{"formula": "2D heterostructure MoTe2/HfS3", "xc": "r2SCAN+rVV10 with HSE06 band edges", "remark": "this method failed a lab check: barrier for holes", "hole barrier from the lower sheet into the upper [eV]": -1.45}
{"formula": "Sc2MgIn2", "sg": "P4/mbm", "xc": "r2SCAN", "formation energy [eV/atom]": -0.39}
{"formula": "orthorhombic Al2Au2MgNiZr3", "sg": "Amm2", "xc": "BEEF-vdW", "volume [Å³/atom]": 18.5}
{"formula": "Ba6HfO8", "sg": "Fm-3m", "xc": "r2SCAN", "mean electron effective mass [m_e]": 0.64}
{"formula": "zircon O4ScV", "case": "at 8 GPa", "lab value": "O4ScV (I41/amd) at ambient pressure: volume 11.72 Å³/atom (diffraction)", "xc": "r2SCAN", "volume [Å³/atom]": 11.2}
{"formula": "monoclinic Hg2O4S", "sg": "P2/c", "lab value": "formation enthalpy -741.7 kJ/mol (298 K)", "xc": "MS2", "formation energy [eV/atom]": -0.94}
{"formula": "CuAlTe2", "sg": "Pm", "case": "sheet, 1 layer", "xc": "rVV10", "cleavage energy [J/m2]": 0.37}
{"formula": "Ba3PdGa2", "sg": "C2/c", "xc": "r2SCAN", "nearest neighbours (Ga–Ga) [Å]": 2.49, "nearest neighbours (Pd–Ga) [Å]": 2.55, "nearest neighbours (Ba–Pd) [Å]": 3.16}
{"formula": "FeInF6", "sg": "R-3", "case": "at 600 K", "xc": "r2SCAN+U", "cubic forces at classical thermal displacements percent of harmonic": 29, "four phonon percent of heat carrying phonons scattering": 23, "tunnelling percent of conductivity": 19}
{"formula": "cubic RhSiV6", "sg": "Pm-3", "xc": "r2SCAN", "shear modulus [GPa]": 104, "Young's modulus [GPa]": 270, "Poisson ratio": 0.29, "density [g/cm³]": 6.93, "hydrostatic bulk modulus [GPa]": 218, "universal anisotropy index": 0.09}
{"formula": "tetragonal AlHf2NbO8", "sg": "I-4m2", "xc": "RS-DDH", "computed band gap [eV]": 4.61}
{"formula": "Sr2Ir3ZnGa4", "sg": "P-4m2", "xc": "r2SCAN", "width of hyperbolic range [eV]": 0.00, "mean interband ε2 from 800 to 2500 nm": 43}
{"formula": "cubic Ba4O12Sn3Y", "sg": "Im-3m", "xc": "r2SCAN", "unscreened plasma energy of free electrons [eV]": 1.31, "lowest plasmon [eV]": 0.75, "width of clear window above plasmon [eV]": 0.00, "sunlight absorbed by an opaque piece [%]": 90, "daylight through a 10 nm film [%]": 97, "mean interband ε2 from 800 to 2500 nm": 0.74}
{"formula": "Sc3Fe3GaGe2", "sg": "P-62m", "xc": "r2SCAN", "formation energy [eV/atom]": -0.53}
{"formula": "tetragonal Ag2InY3", "sg": "P4/mmm", "xc": "r2SCAN", "elastic constant (C11) [GPa]": 97.4, "elastic constant (C12) [GPa]": 50.9, "elastic constant (C13) [GPa]": 57.1, "elastic constant (C33) [GPa]": 97.0, "elastic constant (C44) [GPa]": 39.6, "elastic constant (C66) [GPa]": 38.5}
{"formula": "monoclinic CoKNaO3", "sg": "C2/c", "xc": "r2SCAN+U", "volume [Å³/atom]": 13.3}